As measured, CsMnF3 (cubic perovskite, Pm-3m, 5 atoms per cell, metastable high-pressure phase) is found to have a volume of the unit cell of 81 Å³. As measured, AlPO4 (P-43n, 36 atoms per cell, 295 K, diffraction) is found to have a volume of the unit cell of 742 Å³. C10H24N2NiO6 (C2, 86 atoms per cell, 293 K, diffraction) was studied experimentally, and its volume of the unit cell equals 772 Å³. As measured, Li2SiF6 (hexagonal, P321, Z = 3) is found to have a volume of the unit cell of 267 Å³. BaS (NaCl type (B1), Fm-3m, Z = 4) was studied experimentally, and its volume of the unit cell equals 257 Å³. As measured, PrCo2B2C (tetragonal body-centred borocarbide, I4/mmm, 12 atoms per cell, single crystal, single-crystal X-ray diffraction) is found to have a volume of the unit cell of 135 Å³. As measured, TaAgS3 (Cmcm, 20 atoms per cell, diffraction) is found to have a volume of the unit cell of 368 Å³. As measured, Li3RuO4 (P2/c, Z = 2, 293 K, diffraction) is found to have a volume of the unit cell of 143 Å³.